Simulation summary

Within DFT (r2SCAN), a substitutional zirconium impurity at the hafnium site (Zr(Hf)) in ScHf2Co4Si4 in C2/m (1 out of 6) is found to have a lattice parameter a of 7.458 Å, a lattice parameter b of 12.54 Å, a c of 3.757 Å, an avg. dopant–NN distance (12 neighbors) of 2.765 Å and a volumetric strain based on volume per atom of 0.265 %.
HfTiO4 in I41md was studied in hybrid DFT (HSE06), where its lattice parameter a equals 6.667 Å, its c equals 6.172 Å, its ρ equals 7.030 g/cm^3, its average nearest-neighbor distance ⟨dNN⟩ equals 1.961 Å, its shortest O–X distance (X in the first shell) equals 1.926 Å and its longest O–X distance (X = first-shell neighbor) equals 2.084 Å. When HfTiO4 (Pbcn) is measured, the density is 7.21 g/cm³.
iodine(I) chloride (ICl) in P2_1/c was studied in r²SCAN+D3, where its lattice parameter a equals 12.010 Å, its lattice parameter b equals 4.338 Å, its c equals 11.736 Å and its lattice angle β equals 115.92 degrees.
half-Heusler YNiSb was studied in revPBE+D3, where its lattice parameter a equals 6.251 Å. When YNiSb (F-43m) is measured, a = 6.312 Å (diffraction).
Ca4PtAg in C2/c was studied in DFT (r2SCAN), where its lattice parameter a equals 9.427 Å, its lattice parameter b equals 13.66 Å, its c equals 6.702 Å, its ρ equals 4.273 g/cm^3, its average nearest-neighbor distance ⟨dNN⟩ equals 3.000 Å and its lattice angle β of the conventional cell equals 123.4 degrees.
Within revTPSS, antifluorite Be2B in Fm-3m is found to have a lattice parameter a of 4.558 Å. Measurements on it find a = 4.661 Å (fluorite type).
Within DFT (r2SCAN), InGa2BSb3P in Cm is found to have a lattice parameter a of 13.88 Å, a lattice parameter b of 4.115 Å, a c of 7.193 Å, a ρ of 5.419 g/cm^3, an average nearest-neighbor distance ⟨dNN⟩ of 2.372 Å and a lattice angle β of the conventional cell of 99.49 degrees.
A substitutional hafnium impurity at the scandium site (Hf(Sc)) in delafossite ScCuO2 in R-3m (1 out of 13) was studied in DFT (r2SCAN), where its lattice parameter a equals 3.221 Å, its c equals 17.05 Å, its avg. dopant–NN distance (6 neighbors) equals 2.094 Å and its volumetric strain based on volume per atom equals 0.430 %.